With r2SCAN+rVV10, we obtain for strontium monoselenide (#160) a hole eff. mass (ab plane) of 2.4 mₑ and a hole mass parallel to the c-axis of 0.24 mₑ.
Calculations on the Ba-Mg-Zn-Sn compound Ba2MgZn4Sn3 (#115) with r2SCAN yield a mean atoms-in-molecules (AIM) basin volume for Ba of 27.7 Å³, a mean atoms-in-molecules (AIM) basin volume for Mg of 9.8 Å³, a mean atoms-in-molecules (AIM) basin volume for Zn of 22.7 Å³ and a mean atoms-in-molecules (AIM) basin volume for Sn of 32.1 Å³.
With r2SCAN, we obtain for the Pt-Ag-Au compound PtAg2Au4 (#12) an imaginary part of the interband dielectric function at 0.5 eV of 66, an imaginary part of the interband dielectric function at 0.75 eV of 46, an imaginary part of the interband dielectric function at 1 eV of 27, an imaginary part of the interband dielectric function at 1.25 eV of 20, an imaginary part of the interband dielectric function at 1.5 eV of 18 and an imaginary part of the interband dielectric function at 2 eV of 13.
Calculations on MnTiSnO6 (P42nm) with r2SCAN+U yield a magnitude of the Ti quadrupole coupling constant of 12.4 MHz, a highest pure quadrupole resonance frequency of titanium of 2.46 MHz, a principal EFG component Vzz at the Sn site of -4.61 ×10²¹ V/m² and a Sn-site field-gradient asymmetry parameter of 0.76.
Calculations on the sodium phosphide NaP2 (#12) (300 K) with r2SCAN yield a median vg of heat-carrying phonons along the κ_max direction of 2.6 km s⁻¹ and a median phonon lifetime (heat-carrying modes, κ_max direction) of 2.5 ps.
With r2SCAN, we obtain for HgGa4As4S (#160) an energy spacing of the two uppermost valence bands of 0.00 eV.
With HSE06, we obtain for C30H39N3O7 (P1) a calculated smallest valence-to-conduction band separation at the same k-point of 5.44 eV and a calculated band gap with SOC of 5.40 eV.
With r2SCAN with HSE06 band edges, we obtain for a calcium vacancy in CaGe4O9 (#5) a photoluminescence linewidth at 300 K for recombination of a conduction-band electron with the defect in charge state -1 of 0.74 eV.
Calculations on the La-Sc-Ir compound La3ScIr8 (#160) with r2SCAN yield a volume-normalized absorption cross section of a small nanosphere in water (400–700 nm) of 12 μm²/μm³ and a volume-normalized absorption cross section of a small nanosphere in water (700–1350 nm) of 2.7 μm²/μm³.
Calculations on HfPdGe (F-43m) with PBEsol yield a volume of 19 Å³/atom.
With r2SCAN, we obtain for the (10-11) surface plane of Cs3(B12H12)Br (#166) (half a plane of Cs2Br termination above H) an average surface energy of 0.19 J/m² and a mean surface stress (fxx + fyy)/2 (tension positive) of 0.0 N/m.
With PBEsol+SOC, we obtain for the Y-Hf-Pd-Al compound YHfPd4Al2 (#187) a plasma energy ħω_p of 4.6 eV, a vF,rms of 0.49 ×10⁶ m/s, a density of states at the Fermi level for both spins of 0.59 per eV per atom, a dimensionless electron–phonon coupling (EPC) strength λ of 0.36, a transport e-ph coupling strength (λtr) of 0.38 and a phonon energy at 50% of the integrated transport EPC strength λtr of 15 meV.
With r2SCAN with HSE06 band edges, we obtain for an oxygen vacancy in TlVO(SO4)2 (#19) (4a site at x = 0.05, y = 0.59, z = 0.36, growth conditions giving the lowest defect formation energy) (remark: further charges may be stable) a defect formation energy with EF halfway between the VBM and CBM of 0.52 eV.
Measurements on ZrO2 (P21/c) find a band gap of 5.5 eV. Calculations on monoclinic zirconium(IV) oxide with revTPSS yield a calculated VBM–CBM gap of 3.7 eV.
With r2SCAN, we obtain for the Mg-In compound Mg7In4 (#187) a volume-normalized absorption cross section of a small nanosphere in water (400–700 nm) of 6.8 μm²/μm³ and a volume-normalized absorption cross section of a small nanosphere in water (700–1350 nm) of 2.6 μm²/μm³.
With LDA+U, we obtain for the magnesium hafnium oxide Mg6HfO8 (#225) (using the Mg6GeO8 cell parameters) a calculated Eg^dir of 5.243 eV.
Calculations on the magnesium niobium selenide MgNb2Se4 (#12) with r2SCAN yield an elastic constant C44 of 54.7 GPa, an elastic constant C55 of 40.1 GPa, an elastic constant C66 of 24.7 GPa, an elastic constant C15 of -6.4 GPa, an elastic constant C25 of 5.7 GPa and an elastic constant C35 of -7.4 GPa.
With optB88-vdW, we obtain for the cesium silver vanadium sulfide Cs2AgVS4 (#70) an E_f of -1.1 eV per atom.
Calculations on α-RbN3 (I4/mcm) with r2SCAN+rVV10 yield a volume of 18 Å³/atom.
With r2SCAN, we obtain for the magnesium ruthenium boride MgRuB2 (#62) a plasma frequency ωp of 2.37 eV, an rms band velocity at the Fermi level of 3.17 ×10⁵ m/s, a ρ0λ product of 30.4 ×10⁻¹⁶ Ω m², a minimum plasma frequency of 1.55 eV, a Drude plasma energy (maximum over directions) of 3.09 eV and a ρλ product along the best axis of 19.8 ×10⁻¹⁶ Ω m².
Calculations on anti-Ruddlesden-Popper Ca4Sb2O (I4/mmm) with r2SCAN+rVV10 (remark: without LO-TO splitting) yield a highest-frequency Γ mode without LO–TO splitting of 354 1/cm.
With r2SCAN, we obtain for wurtz-kesterite Li2ZnSnSe4 a largest principal value of the r2SCAN BTE lattice thermal conductivity tensor at 300 K of 5.56 W/m-K.
With DD-RSH-CAM, we obtain for oxygen-site fluorine in tetragonal barium dioxide (remark: further charges may be stable) an acceptor level (-1/0) above Ev of 2.25 eV and an acceptor level (-1/0) below Ec of 3.39 eV.
With r2SCAN, we obtain for Ca2MgNSb (#123) a compression modulus of 68 GPa.